Calculated properties

r²SCAN+rVV10 shifted to the HSE06 gap gives monoclinic (C2H5N4)(NO3) (No. 9) a refractive index at 589 nm (at 33° from c) of 1.56, a refractive index at 589 nm (along b) of 1.70 and a refractive index at 589 nm (at 25° from a) of 1.75.
GAM gives tetragonal Sc3AgGa2 (No. 123) a volume of 19.7 Å³/atom.
HSE06 gives Chevrel-phase Mo3Te4 (uniaxial strain ε = -2% along [0001]) a volume of 25.6 Å³/atom. Experiment gives unstrained Mo3Te4 (R-3) a volume of 24.94 Å³/atom (293 K, diffraction).
r²SCAN gives interstitial Zn diffusion in bixbyite yttrium sesquioxide (2+ charge state) (remark: this method missed its lab check) a migration barrier (in all three dimensions) of 0.72 eV.
r²SCAN predicts that triclinic Mn13Ge2 (No. 2) has a states at the Fermi level per eV per atom of its element (Mn 3d) of 0.44, a states at the Fermi level per eV per atom of its element (Ge 4s) of 0.030 and a states at the Fermi level per eV per atom of its element (Ge 4p) of 0.23.
r²SCAN gives tetragonal Ag2Zn (No. 139) a bulk modulus of 105 GPa.
r²SCAN+rVV10 gives a-Al0.89La0.11O0.7N0.53 (remark: a learned potential made the glass; this method failed its lab check; its conductivities tend to be low) a Allen-Feldman thermal conductivity (600 K) of 1.47 W/(m K).
r²SCAN gives tetragonal Ti2NbPd (No. 123) a width of hyperbolic range of 0.00 eV and a mean interband ε2 from 800 to 2500 nm of 54.
HSE06 gives the hexagonal magnesium boronitride(11-20) surface (No. 194) (outermost layer Mg3BN3, subsurface Mg3BN3, from the bulk band edges) a surface electron affinity of 2.27 eV.
r²SCAN+U predicts that triclinic Ba2Cu2NiF12 (No. 2) has a quadrupole coupling size (Cu) of 22.3 MHz, a highest NQR line (Cu) of 11.2 MHz, a field gradient Vzz (Ni) of -5.23 ×10²¹ V/m², a field gradient's asymmetry (Ni) of 0.18, a quadrupole coupling size (Ni) of 20.5 MHz and a highest NQR line (Ni) of 10.3 MHz.
r²SCAN gives rhombohedral CsTl2LaF6 (No. 146) a computed least direct gap with spin-orbit coupling of 4.71 eV.
r²SCAN+U predicts that triclinic Li3MnV(PO4)3 (No. 2) has an electrons per atom (filled shells, O 2p) of 5.1 and a band centre from the valence band top (filled shells, O 2p) of -4.07 eV.